First-principles data

| compound | space group | case | theory | result | experiment |
|---|---|---|---|---|---|
| Pd2CrTe6 | C2/m | - | r2SCAN+rVV10 | plasma energy 2.59 eV; root-mean-square Fermi velocity 4.62 ×10⁵ m/s; interconnect figure of merit ρλ 36.5 ×10⁻¹⁶ Ω m²; lowest plasma frequency ωp 2.13 eV; ωp,max 3.09 eV; electrical resistivity times electron mean free path (ρ·λ) for transport along the best axis 26.9 ×10⁻¹⁶ Ω m² | - |
| cubic LaAg₄Zn | No. 216 | - | DFT (r2SCAN) | reflectivity for light of wavelength 450 nm 56 %; reflectivity for light of wavelength 550 nm 64 %; reflectivity for light of wavelength 633 nm 69 %; reflectivity for light of wavelength 650 nm 68 % | - |
| In4GeS4 | Pa-3 | at 600 K | DFT (r2SCAN) | lattice thermal conductivity 2.0 W/(m K); monoisotopic lattice thermal conductivity 2.0 W/(m K); lattice thermal conductivity including grain-boundary scattering (100 nm grains) 1.0 W/(m K); lattice thermal diffusivity (D_lat) 1.3 mm²/s; volumetric heat capacity at constant volume 1.57 MJ/(m³ K); mode-heat-capacity-weighted average anharmonic linewidth as a percentage of frequency 2.5 | - |
| HfPtGe | P-62m | - | DFT (r2SCAN) | volume per atom 16.9 Å3/atom | - |
| trigonal CaIn₂Ge₂ | No. 164 | - | DFT (r2SCAN) | CIELAB lightness L* 78; CIELAB a* 1; CIE b* -6; CIE 1976 a,b chroma 7 | - |
| AgNpSbS4 | Imma | - | r2SCAN+rVV10 | energy above the convex hull 44 meV atom⁻¹; E_coh 4.21 eV atom⁻¹; ρ 5.64 g/cm³; E_form (SOC) -0.871 eV atom⁻¹ | - |
| C3H11ClNOP | P-1 | - | r2SCAN+rVV10 | linear pressure coefficient of Eg 192 meV/GPa; calculated hydrostatic deformation potential of the gap (dE_g/dlnV) -2.80 eV; calculated slope of the minimum direct gap vs. ln(V/V0) -3.38 eV; inverse volume compressibility 14.6 GPa | - |
| PdNiCu4 | P4/mmm | (110) surface, 9.4 Å film | hybrid DFT (HSE06) | calculated energy band gap 0.00 eV | - |
| cubic BeTi₈Sn₇F₄₈ | No. 225 | - | PBE0 | volume per atom 18.4 Å3/atom | - |
| tetragonal Ni₇ZnAs₂ | No. 139 | - | DFT (r2SCAN) | CIELAB lightness L* 82; CIELAB a* 0.00; CIE b* 7; CIE 1976 a,b chroma 7 | - |
| Yb2Ag7 | Cmcm | - | DFT (r2SCAN) | calculated energy band gap 0.00 eV | - |
| orthorhombic HfZrNb₂ | No. 35 | - | SCAN | calculated energy band gap 0.00 eV | - |
| monoclinic LuWO₄ | No. 13 | - | r2SCAN+U | centroid of the Lu-projected phonon DOS 132 1/cm; centroid of the W-projected phonon DOS 183 1/cm; centroid of the O-projected phonon DOS 458 1/cm | - |
| BaGeSi3O9 | P-6c2 | N on O's site, site 6k at 0.41 0.26 0.25, in the growth that favours it most | r2SCAN with HSE06 band edges | formation energy with the Fermi level at midgap 2.55 eV | - |
| rhombohedral Ba₄HfS₆ | No. 167 | at 300 kelvin | r2SCAN+rVV10 | wavenumber below which modes carry 50% of the heat in a polycrystal with 100 nm grains 45 1/cm; wavenumber below which modes carry 90% of the heat in a polycrystal with 100 nm grains 110 1/cm | - |
| monoclinic InGeF₃ | No. 11 | - | r2SCAN+rVV10 shifted to the HSE06 gap | refractive index at 30° from [001] at a wavelength of 589 nm 1.95; refractive index for 589 nm light polarised parallel to the b-axis 2.02; index of refraction at 589 nm along a principal axis tilted 47° from a 2.02 | - |
| orthorhombic SrCu₃S₄ | No. 65 | - | hybrid DFT (HSE06) | density of states within about 0.4 eV of the Fermi energy 0.220 states/eV per atom | - |
| triclinic CuWO₄ | No. 2 | - | hybrid DFT (HSE06) | calculated energy band gap 3.69 eV | band gap 2.3 eV (triclinic, wolframite-related, 300 K, optical absorption) |
| monoclinic Bi₂Si₂O₇ | No. 12 | free carriers (electrons) | r2SCAN+SOC | maximum power factor divided by relaxation time at room temperature 3.9 ×10¹⁰ W/(m K² s); maximum power factor divided by relaxation time at 600 K 11 ×10¹⁰ W/(m K² s); maximum power factor divided by relaxation time at 900 K 18 ×10¹⁰ W/(m K² s) | - |
| orthorhombic KHgI₃ | No. 33 | - | r2SCAN+rVV10 | volume per atom 40.6 Å3/atom | volume 46.80 Å³/atom (diffraction) |
| hexagonal BaAlSi | No. 187 | - | DFT (r2SCAN) | imaginary part of the interband dielectric function at 0.5 eV 0.08; imaginary part of the interband dielectric function at 0.75 eV 2.2; imaginary part of the interband dielectric function at 1 eV 15; imaginary part of the interband dielectric function at 1.25 eV 9.9; imaginary part of the interband dielectric function at 1.5 eV 5.0; imaginary part of the interband dielectric function at 2 eV 10 | - |
| hexagonal Sc₆PdSi₂ | No. 189 | - | DFT (r2SCAN) | imaginary part of the interband dielectric function at 0.5 eV 47; imaginary part of the interband dielectric function at 0.75 eV 39; imaginary part of the interband dielectric function at 1 eV 36; imaginary part of the interband dielectric function at 1.25 eV 25; imaginary part of the interband dielectric function at 1.5 eV 21; imaginary part of the interband dielectric function at 2 eV 12 | - |
| Sn3Sb8 | R-3m | - | r2SCAN+rVV10 | reflectivity for light of wavelength 450 nm 84 %; reflectivity for light of wavelength 550 nm 84 %; reflectivity for light of wavelength 633 nm 83 %; reflectivity for light of wavelength 650 nm 82 % | - |
| orthorhombic LaMg₂TaN₄ | No. 31 | at 300 kelvin | DFT (r2SCAN) | median heat-carrier MFP 120 nm; thermal-conductivity-weighted median phonon group velocity 2.8 km s⁻¹; median heat-carrier lifetime 32 ps | - |